DFT results

According to r²SCAN+rVV10, LiAgI2 in Pmc21 has a volume of 33.2 Å³ per atom.
According to DFT-r2SCAN, Cr3Mn2ZnSi9 in I4mm has a volume of 11.6 Å³ per atom.
According to DFT-r2SCAN, CaCdC in F-43m has a volume of 17.6 Å³ per atom.
According to r²SCAN+rVV10, InSbTe3 in P3m1 has a volume of 32.3 Å³ per atom.
According to revPBE+D3(BJ), rutile SnO2 has a volume of 12.8 Å³ per atom. In experiments on it, the volume is 11.92 Å³/atom (diffraction).
According to r²SCAN+rVV10, Hf2Ge3Te in Cmcm has a volume of 20.2 Å³ per atom.
According to DFT-r2SCAN, Nd3GaO6 in Cmc21 has a volume of 14.9 Å³ per atom. In experiments on it, the volume is 14.77 Å³/atom (diffraction).
At the DFT-PBE level, alpha-LiAlO2 in R-3m (at 4.5 GPa) shows a volume of 8.0 Å³ per atom. As measured, LiAlO2 (P41212) at ambient pressure has a volume of 10.43 Å³/atom (345 K, diffraction).
At the MACE-MPA-0 (machine-learned potential) level, zinc-blende InP in F-43m (-1% biaxial strain in the (110) plane) shows a volume of 26.4 Å³ per atom. Experiment gives unstrained InP (F-43m) a volume of 25.41 Å³/atom (diffraction).
According to DFT-r2SCAN, BaAlGeH in P3m1 (under biaxial strain of +2% in the (0001) plane) has a volume of 22.1 Å³ per atom. Experiment gives unstrained BaAlGeH (P3m1) a volume of 21.32 Å³/atom (300 K, diffraction).
At the PET-OMat-S (machine-learned potential) level, cubic BAs in F-43m (at 8 GPa) shows a volume of 13.2 Å³ per atom. In experiments on BAs (F-43m) at ambient pressure, the volume is 13.63 Å³/atom (diffraction).
According to DFT-r2SCAN, YbGa2Al2 in I4/mmm has a volume of 19.0 Å³ per atom.
According to DFT-r2SCAN, LuCu2Si2 in I4/mmm has a volume of 15.0 Å³ per atom.
According to DFT-r2SCAN, D019 La3Al has a volume of 30.9 Å³ per atom.
At the DFT-PBEsol level, AlBAs2 in P-4m2 (under biaxial strain of -1% in the (001) plane) shows a volume of 17.7 Å³ per atom.
At the DFT-r2SCAN level, TaWSi4 in P4/mmm shows a volume of 13.9 Å³ per atom.
According to Stillinger-Weber (force field), zinc-blende CdTe has a volume of 34.4 Å³ per atom. Experimentally, it has a volume of 34.01 Å³/atom (diffraction).
According to DFT-r2SCAN, FeSbTe in P21/c (treated as non-magnetic) has a volume of 20.4 Å³ per atom.
According to DFT-r2SCAN, PbHfN2 in P4/nmm has a volume of 16.1 Å³ per atom.
At the DFT-r2SCAN level, ThMnSiO in P4/nmm shows a volume of 17.3 Å³ per atom.
At the DFT-PBE level, Sr2CrRuO6 in R-3 shows a volume of 11.9 Å³ per atom.
According to PET-MAD-S 1.6 (machine-learned potential), CaMg2Bi2 in P-3m1 has a volume of 30.4 Å³ per atom. In the lab, it shows a volume of 29.76 Å³/atom (diffraction).
At the r²SCAN+U level, PbFeF5 in C2/c shows a volume of 16.0 Å³ per atom.
According to PET-OMat-S (machine-learned potential), AlGa3PAs3 in Pm has a volume of 23.0 Å³ per atom.